Crystal & Symmetry & Case & Functional & Remark & Result & experimental value \\
\hline
hexagonal PdCa2SiC6 & P-6m2 & - & r²SCAN & - & width of the energy window where the principal components of Re ε differ in sign 1.01 eV; C* value in CIELAB colour space 27; L* value 79; a* -5; b* (yellowness/blueness) 26; minimum plasma energy over polarizations 0.93 eV & - \\
ScGaN2 & P3m1 & - & PW91+SOC & - & reciprocal of the direction-averaged inverse hole effective mass 2.348 m0 & - \\
orthorhombic lanthanum rhodium boride (La2Rh5B4) & Fmmm & - & r²SCAN & - & D_calc 8.85 g cm⁻³; signed distance to the hull of all other phases (positive above) -18 meV atom⁻¹; E_coh per atom 6.20 eV/atom; electronic DOS g(EF) 0.34 per eV per atom & - \\
tetragonal potassium titanium fluoride (KTiF3) & I4/mcm & - & r²SCAN+rVV10 & the magnetic order is undecided & magnetization M 0.00 μB per atom & - \\
rock-salt MnO & Fm-3m & start: r²SCAN & spin-polarised G₀W₀@r²SCAN (with PBE+U's spin-orbit coupling added) & - & r2SCAN+G0W0 band gap with SOC 2.76 eV; exchange splitting of the conduction band edge from G0W0 on top of r2SCAN including spin-orbit coupling 0.00 eV; position of the lowest empty d state relative to the CBM from r²SCAN-based G₀W₀ with spin-orbit coupling 1.79 eV & - \\
KH4BO4 & I-4 & - & r²SCAN & - & clamped-ion permittivity ε∞ computed with the r2SCAN functional 2.23 & - \\
HgCdAsI & Pmma & - & HSE & - & theoretical minimum direct band gap 2.07 eV & - \\
alpha-titanium & - & biaxially strained by -1.6% in the (0001) plane & GFN1-xTB (tight binding) & - & lowest ω_opt(Γ) (< 0 if imaginary) 149.7 cm^-1 & - \\
rhombohedral Li-Sc-Ta-Co compound Li2ScTaCo4 & R-3m & - & MACE-MPA-0 (machine-learned potential) & - & lowest ω_opt(Γ) (< 0 if imaginary) 90.85 cm^-1 & - \\
tetragonal ordered Cd0.5Zn0.5S & P-4m2 & at 2 gigapascals & GGA-PBEsol & - & electron effective mass m* 0.15 m0 & - \\
hawleyite (cadmium sulfide) & - & - & GW (G₀W₀@PBE) & - & theoretical band-gap energy 1.93 eV & band gap = 2.4 eV (sphalerite) \\
rhombohedral Hf-Mn-Rh-Pd compound HfMn3Rh3Pd & R-3m & - & r²SCAN & - & magnetization M 1.74 μB per atom & - \\
rhombohedral Na3HO & R-3 & - & rev-vdW-DF2 & - & heat of formation -0.84 eV/atom & - \\
monoclinic beryllium cadmium mercury telluride (BeCd2HgTe4) & Pm & biaxially strained by -1.5% in the (010) plane & AM05 & - & theoretical direct band gap 0.775 eV & - \\
rhombohedral tungsten trioxide & R3c & - & r²SCAN+D4 & - & cell volume per atom 13.2 A^3/atom & WO3 (P21/c): volume = 13.24 Å³/atom (diffraction) \\
trigonal potassium hexafluorogermanate & - & - & r²SCAN & - & magnetization M 0.00 μB per atom & - \\
monoclinic Na3RbGeO3 & P21 & - & HSE & - & theoretical minimum direct band gap 2.82 eV & - \\
trigonal magnesium cadmium zinc oxide (Mg2CdZn3O6) & P3m1 & +2.4% biaxial strain in (11-20), no Poisson relaxation & GGA-PBEsol & - & electron effective mass m* 0.21 m0 & - \\
rhombohedral rubidium bismuth oxide (RbBiO3) & R-3 & - & r²SCAN & - & D_calc 6.19 g cm⁻³; E_coh per atom 3.57 eV/atom & - \\
cubic boron arsenide & - & at 5 gigapascals & GGA-PBEsol & - & modulus of rigidity (Hill average) 135.3 GPa; E_VRH 316.3 GPa; elastic stiffness coefficient c11 300.5 GPa; elastic stiffness coefficient c12 88.57 GPa; elastic stiffness coefficient c44 159.3 GPa & BAs (cubic, F-43m) at ambient pressure: shear modulus = 128 GPa, Young's modulus = 388 GPa (single crystal), C12 = 79.5 GPa (single crystal, 298 K); BAs (zinc blende, F-43m) at ambient pressure: C11 = 285 GPa (single crystal, surface acoustic waves and picosecond ultrasonics), C44 = 149 GPa (single crystal, 300 K, picosecond ultrasonics with literature bulk modulus) \\
monoclinic rubidium copper zirconium sulfide (Rb2Cu2ZrS4) & C2/m & - & r²SCAN & - & theoretical band-gap energy 0.16 eV & - \\
monoclinic lutetium bismuth hafnium sulfide (Lu2Bi2Hf3S12) & C2/m & - & r²SCAN+rVV10 & - & heat of formation -1.53 eV/atom & - \\
monoclinic zirconia & P21/c & temperature: 600 & Boltzmann equation in PET-MAD (on a structure that the potential relaxed and DFT didn't) & - & phonon mean-free-path at a normalised accumulated thermal conductivity of 0.5 at 600 K (Peierls–Boltzmann equation, ML interatomic potential) 7.4 nm & - \\
Ga2TeSe & R3m & sheet, 2 layers & r²SCAN+D3(BJ)-ATM & - & cleaving energy 0.22 J m-2 & - \\